DFT results

antifluorite Li2Se in Fm-3m, +1.6% uniaxial strain along [001] by DFT (PBE) -> volume 18.3 Å³ per atom [expt.: unstrained Li2Se (Fm-3m): volume 18.05 Å³/atom (diffraction)]
MoRuTaW in #216 by MACE-MPA-0 (machine-learned potential) -> lowest optical phonon at the zone centre (negative if imaginary) 125.3 cm⁻¹
H<sub>5</sub>LaNi<sub>2</sub> in #35, element: H by PBEsol, harmonic -> lowest optical phonon at Γ (negative if imaginary) by PBEsol 101 cm⁻¹, highest phonon at Γ without the LO shift by PBEsol 1640 cm⁻¹, lowest phonon among the waves that double the cell (negative if imaginary) by PBEsol 39 cm⁻¹, most imaginary phonon (negative, or 0 if there is none) by PBEsol 0 cm⁻¹, top of the phonon spectrum by PBEsol 1644 cm⁻¹, mean phonon frequency by PBEsol 759 cm⁻¹
LiGa2IBr6 in C2 by r2SCAN+rVV10 -> density 3.48 g/cm³, cohesive energy 2.82 eV/atom
HgMgMoO<sub>4</sub> in #216 by HSE06 hybrid DFT -> calculated band gap 4.31 eV
molysite (FeCl3) in R-3, sheet, 1 layer by optB88-vdW (remark: not the ground state) -> cleavage energy 0.31 J/m²
PSY in #62 by GW (G0W0@r2SCAN) -> calculated band gap 0.95 eV
ZrPtSn in F-43m by r2SCAN meta-GGA -> bulk modulus 146 GPa
GaSe:Zn ([Zn] = 10^17.5 cm⁻³, growth temperature 900 °C, anion share 1) by r2SCAN -> log10 of the holes per cm³ 16.94, acceptor level 0.149 eV, log10 of the solubility per cm³ 18.46, supersaturation -0.337 eV
CeNiSn in #62 by r2SCAN meta-GGA -> volume 21.6 Å³ per atom [expt.: volume 21.77 Å³/atom (diffraction)]
Sc2FeOs3 in P63/mmc by r2SCAN meta-GGA -> density 12.34 g/cm³, energy above competing phases 4 meV/atom, cohesive energy 6.57 eV/atom, states at Fermi level 0.61 per eV per atom
Bi<sub>2</sub>Se<sub>3</sub> in #8 by r2SCAN meta-GGA -> electronic permittivity 20.34 [expt.: Bi2Se3 (R-3m): electronic permittivity 29 (in the basal plane, 298 K, from oscillator fit, free-carrier term separated, infrared reflectance)]